Computed values

In3Sb2As (I-4m2); r2SCAN+rVV10; total magnetic moment per atom: 0.00 μB/atom
orthorhombic AlNb₃ (Immm, No. 71); r2SCAN meta-GGA; density of states within about 0.2 eV of the Fermi energy: 0.913 states/eV per atom; mean magnitude of the group velocity on the Fermi surface: 3.427 10⁵ m/s; free-carrier plasma energy averaged over all directions: 4.545 eV; directionally averaged resistivity–mean free path product: 9.895 10⁻¹⁶ Ω m²
cubic ReVAc₂O₆ (Fm-3m, No. 225); r2SCAN meta-GGA; highest magnetic moment on any atom: 1.80 μB; volume magnetization μ0M: 0.00 T
WNiIr2 (Cmcm), (001) surface, no spin; GGA-PBEsol; work function: 5.36 eV
AgB2 (P6/mmm); GGA-PBEsol; cell volume per atom: 10.3 A^3/atom
monoclinic PdRuP₄ (P2₁, No. 4); r2SCAN meta-GGA; ε∞: 24.55
tetragonal Os₂Ru₂PaB₄ (P4₂, No. 77); r2SCAN meta-GGA; ρ: 12.75 g/cm3; energy relative to competing phases: 38 meV per atom; E_coh per atom: 7.12 eV per atom; DOS(EF): 0.39 per eV per atom
cubic La₄Ge₃ (I-43d, No. 220); r2SCAN meta-GGA; ρ: 6.20 g/cm3; energy relative to competing phases: -51 meV per atom; E_coh per atom: 4.88 eV per atom; DOS(EF): 0.03 per eV per atom
orthorhombic CuS; GGA-PBE; cell volume per atom: 17.2 A^3/atom; vs measured: volume 16.71 Å³/atom (8 K, diffraction)
C14 Be₂V; r2SCAN meta-GGA; ρ: 3.94 g/cm3; energy relative to competing phases: -56 meV per atom; E_coh per atom: 4.34 eV per atom; DOS(EF): 0.53 per eV per atom; vs measured: density 3.834 g/cm³ (X-ray density)
Na2MgH4 (Cmce); r2SCAN+rVV10; enthalpy of formation: -0.30 eV per atom
tetragonal MnLiAs (P4/nmm, No. 129); GGA-PBE; enthalpy of formation: -0.50 eV per atom